First-principles data

Eu(BH4)2 (Pbcn) by HSE06 → calculated VBM–CBM gap 3.62 eV
CaSr₁₁ (P4/mmm, tetragonal) by r2SCAN → nearest-neighbour bond length d(Sr–Ca) 4.21 Å, minimum Sr–Sr interatomic distance 4.21 Å
CrAl₂InS₆ (C2/c, monoclinic), T = 600 K by r2SCAN → κL,a 1.9 W/(m·K), κ_lat (b axis) 2.0 W/(m·K), c-axis lattice thermal conductivity 2.4 W/(m·K)
WGdBaKO₆ (F4̄3m, cubic) by r2SCAN → O NQCC (absolute value) 0.813 MHz, position of the highest-frequency peak in the oxygen NQR spectrum 0.240 MHz
Pu₂YK₃S₆ (C2/m, monoclinic) by r2SCAN+rVV10 → electron effective mass m* 39.00 m_e
27R-SiC (R3m, rhombohedral) by HSE06 → calculated direct gap Eg^dir 4.20 eV, calculated band gap with SOC 2.91 eV [experiment: SiC (3C, F-43m): smallest direct gap 6.0 eV (298 K); SiC (hexagonal, P63mc): band gap 2.86 eV (single crystal, 300 K, indirect, optical absorption)]
ordered CoGa₀.₇₅Al₀.₂₅ (P4/mmm, tetragonal) by r2SCAN → B0 186 GPa
Rb2K2PdO4 (C2/m) by r2SCAN → energy separation to the next valence band of the same spin 0.25 eV
TlK₄F₅ (I4/m, tetragonal) by r2SCAN → Bader volume averaged over K sites 19.4 Å^3, Bader volume averaged over Tl sites 29.1 Å^3, Bader volume averaged over F sites 17.4 Å^3
Au2SnS3 (Cmc21), electrons by HSE06 + SOC → largest ratio of power factor to scattering time at 300 K 12 ×10¹⁰ W/(m K² s), largest ratio of power factor to scattering time at 600 K 27 ×10¹⁰ W/(m K² s), largest ratio of power factor to scattering time at 900 K 36 ×10¹⁰ W/(m K² s)
K4InBrCl4 (Cm), +2.4% biaxial strain in the (001) plane by CHGNet 0.3.0 (machine-learned potential) → energy relative to the unstrained structure 2.650 meV atom⁻¹, mean in-plane stress σ∥ (positive = tensile) 0.503 GPa
AlSrSb₂ (C2/c, monoclinic) by r2SCAN+rVV10 → splitting of the top two valence bands 0.00 eV
GaBa (R3̄m, rhombohedral), ε_[112̄0] = -1.5%, uniaxial by HSE06 → energy relative to the unstrained structure 1.297 meV atom⁻¹, uniaxial normal stress (compression negative) -0.814 GPa
La6IrIn3 (Pnnm) by r2SCAN → Drude plasma energy ħΩ_p 1.77 eV, vF,rms 2.26 ×10⁵ m/s, interconnect figure of merit ρλ 38.1 ×10⁻¹⁶ Ω m², smallest principal plasma frequency 1.68 eV, ħω_p (max) 1.87 eV, product of bulk resistivity and mean free path (ρ0λ) along the optimal axis 36.6 ×10⁻¹⁶ Ω m²
Zn₂Zr₂C (R3̄m, rhombohedral) by r2SCAN → reflectivity at 450 nm 56 %, reflectivity at 550 nm 60 %, reflectivity at 633 nm 64 %, reflectivity at 650 nm 64 %
GaCs₆Sb₃ (P2₁/m, monoclinic) by r2SCAN+rVV10 → convex hull distance ΔE_hull 0.0 meV atom⁻¹, atomisation energy per atom 2.24 eV/atom, density 4.73 g/cm3, formation energy with SOC -0.633 eV/atom
Tl2Tm2PaSe6 (C2/m) by r2SCAN+rVV10 shifted to the HSE06 gap → 589 nm index of refraction with vibration direction nearly normal to (001) 2.54, n(589 nm) at 3° from the a axis 2.62, refractive index nb at 589 nm 2.65
Sm3Si2O6Cl5 (C2/m) by r2SCAN → Cl 3p electron count per atom (filled states) 5.5, occupied Cl 3p band center relative to the valence band maximum -1.07 eV
Ca2Au3Ge (Pmm2) by r2SCAN → L* (CIELAB colour) 75, CIELAB a* 3, CIE 1976 b* coordinate -2, colour coordinate C* (CIELAB) 4
SnLa₄SbN (Cmcm, orthorhombic) by r2SCAN+rVV10 → resistivity–mean free path product along the worst axis 80.9 ×10⁻¹⁶ Ω m², spin polarisation of the current 18 %
Ag2CdSiTeSe3 (Cm) by r2SCAN+rVV10 → splitting of the top two valence bands 0.17 eV
ZnCdMg₂S₄ (I4̄2m, tetragonal) by r2SCAN → per cent change in a-axis length for a unit-cell volume change of 1 per cent 0.32, per cent change in c-axis length for a unit-cell volume change of 1 per cent 0.37
Y2MoO6 (C2/c) by r2SCAN → mean atomic volume 12.8 Å³ per atom [experiment: volume 12.70 Å³/atom (diffraction)]
Mn₂ZnRb₃F₉ (P3̄m1, trigonal) by r2SCAN+U → electron effective mass m* 0.49 m_e